Calculated properties

1. rock-salt columbium carbide (space group Fm-3m, No. 225): DFT-r2SCAN V/N 11.3 Å3/atom; vs expt.: volume 11.16 Å³/atom (diffraction)
2. SrMoO3 (strontium molybdenum trioxide) (space group P4/mmm, No. 123): r2SCAN+U Mo quadrupolar coupling constant C_Q (absolute value) 1.29 MHz, highest zero-field quadrupole resonance frequency of the Mo nuclei 0.386 MHz
3. Rh2CuInB (space group P4/mmm): DFT (LDA) DOS near E_F (about ±0.2 eV) 0.264 states/eV per atom
4. ScMo13P9 (space group P-6m2): DFT-r2SCAN 400–700 nm absorption cross section per volume of a sphere in water in the small-particle limit 12 μm²/μm³, 700–1350 nm absorption cross section per volume of a sphere in water in the small-particle limit 3.9 μm²/μm³
5. CsTa6Nb12C9O6 (space group P-31m): DFT-r2SCAN ΔH_f -1.24 eV per atom
6. Ti9InAl2 (space group P4/mmm, No. 123): DFT-r2SCAN shear modulus G 62.5 GPa, Young's modulus of elasticity 156 GPa, transverse contraction ratio 0.25, density 4.85 g/cm³, bulk modulus B 102 GPa, universal anisotropy 1.4
7. C10H8Br2Cl2N2Pd (space group P-1, No. 2), at 0.5 GPa: sX-LDA calculated minimum direct band gap 3.792 eV, harmonic average of the effective mass of holes over crystal directions 1.514 m₀
8. YMnCo4 (space group F-43m, No. 216): DFT-r2SCAN DOS at the Fermi level 1.11 per eV per atom
9. SrAg3Ga2 (space group P6/mmm, No. 191): DFT (LDA) DOS near E_F (about ±0.2 eV) 0.476 states/eV per atom
10. cubic double perovskite strontium nickel molybdate: r2SCAN+U EFG asymmetry parameter η at the Mo site 0.00, Mo quadrupolar coupling constant C_Q (absolute value) 0.053 MHz, highest zero-field quadrupole resonance frequency of the Mo nuclei 0.016 MHz, electric field gradient V_zz at O 2.63 ×10²¹ V/m², EFG asymmetry parameter η at the O site 0.00, O quadrupolar coupling constant C_Q (absolute value) 1.63 MHz
11. V5Cr4Ni (space group P4/mmm, No. 123): DFT-r2SCAN average QTAIM atomic volume of V 11.2 Å^3, average QTAIM atomic volume of Cr 13.8 Å^3, average QTAIM atomic volume of Ni 14.6 Å^3
12. NaLi2MoF6 (space group R-3, No. 148), +3% uniaxial strain along [0001]: LC-ωPBE min. optical phonon freq. at Γ (imag. as negative) 104.0 cm-1
13. B2 TiTc: DFT-r2SCAN rms atomic displacement of titanium per Cartesian direction at 0 K 0.041 Å, rms atomic displacement of technetium per Cartesian direction at 0 K 0.033 Å
14. C7H7CuINO2 (space group P2_1/c, No. 14): r2SCAN+rVV10 shifted to the HSE06 gap calculated excess of the optical onset over the energy gap 0.06 eV, optical absorption edge at 10 μm⁻¹ (direct transitions only) 4.73 eV, coefficient of direct absorption for 589 nm light 0.87 per μm, maximum theoretical PV efficiency for a 0.5-micrometer-thick absorber (direct absorption only) 17.9 %
15. Sr5Al5Sb (space group P-6m2, No. 187): DFT-r2SCAN optical reflectivity R at 450 nm 51 %, optical reflectivity R at 550 nm 46 %, optical reflectivity R at 633 nm 55 %, optical reflectivity R at 650 nm 56 %
16. LaV2O6(IO3) (space group Pbcm, No. 57), oxygen self-interstitial: r2SCAN with HSE06 band edges (remark: further charges may be stable) zero-phonon energy for hole capture at a centre of charge -2 2.39 eV
17. Hg4Te3Se (space group Pmn21), (010) surface, ending in Hg over HgTeSe: r2SCAN+rVV10 specific surface energy 0.23 J/m2
18. CuOsCl6 (space group C2/m, No. 12): DFT-HSE06 calculated E_g 1.76 eV
19. AuGaS2 (space group R-3m), at 600 K: DFT-r2SCAN cubic anharmonic force as a percentage of the harmonic force at classical thermal displacements 25, 100 × τ_4ph⁻¹/τ_total⁻¹ for heat-carrying modes 24, tunnelling contribution as a percentage of thermal conductivity 6
20. CdAs2O6(10-10) (P-31m)/Ge(111) (Fd-3m) stack: r2SCAN+rVV10 interface separation energy 1.71 J/m2, shortest interatomic distance across the interface 1.76 Å, interface dipole 1.57 eV
21. amorphous Ta74Si26: DFT-r2SCAN (remark: a learned potential made the glass) density 13.7 g/cm³
22. amorphous (ZnO)0.74(SnO2)0.19(GeO2)0.07: r2SCAN with HSE06's shift (remark: a learned potential made the glass) index of refraction at 633 nm 2.034
23. Ta5As4 (110) (space group I4/m, No. 87): DFT-r2SCAN specific surface energy 1.05 J/m2
24. Sc2AlSi2 (space group C2/m, No. 12): DFT-r2SCAN interband contribution to ε_2 at 3 eV 15, interband contribution to ε_2 at 5 eV 12
25. Bi12GeO20 (space group I23): DFT-HSE06 V/N 16.1 Å3/atom; vs expt.: volume 15.82 Å³/atom (diffraction)
26. Pnnm CaCl2(010) on P42/ncm AuI(001), fit 2: r2SCAN+rVV10 with HSE06 band edges hole barrier from CaCl2 into AuI -3.56 eV, electron barrier from AuI into CaCl2 1.38 eV
27. CuZnGaSe3 (space group Cm, No. 8): DFT-HSE06 ΔH_f -0.70 eV per atom
28. Mg3CoPd2Sn3 (space group P-62m, No. 189): DFT-r2SCAN calculated band gap with SOC 0.00 eV
29. Ca2RuSn2 (space group C2/m, No. 12), Ru-99 Mossbauer data: DFT-r2SCAN Ru isomer shift relative to Ru metal -0.54 mm/s, Ru Mössbauer quadrupole coupling constant e²qQ -0.35 mm/s, electric field gradient V_zz at Ru -4.56 ×10²¹ V/m², EFG asymmetry parameter η at the Ru site 0.09
30. Ir2O3F (space group P2_1, No. 4): DFT-r2SCAN density 11.25 g/cm³, energy relative to competing phases 134 meV/atom, cohesion energy 4.86 eV per atom, DOS(E_F) 0.35 per eV per atom
31. BaIn6 (space group Cmcm, No. 63): DFT-r2SCAN unscreened plasma frequency 3.09 eV, square root of the mean-square Fermi velocity 6.96 ×10⁵ m/s, ρ·λ 38.0 ×10⁻¹⁶ Ω m², smallest intraband plasma frequency 2.53 eV, largest principal plasma frequency 3.38 eV, electrical resistivity times electron mean free path (ρ·λ) for transport along the best axis 32.4 ×10⁻¹⁶ Ω m²
32. K2SrCdBiSb (space group Pmc2_1, No. 26): r2SCAN+rVV10 electric field gradient V_zz at Bi -45.0 ×10²¹ V/m², EFG asymmetry parameter η at the Bi site 0.64, Bi quadrupolar coupling constant C_Q (absolute value) 460 MHz, highest zero-field quadrupole resonance frequency of the Bi nuclei 74.0 MHz, electric field gradient V_zz at Sb 20.1 ×10²¹ V/m², EFG asymmetry parameter η at the Sb site 0.90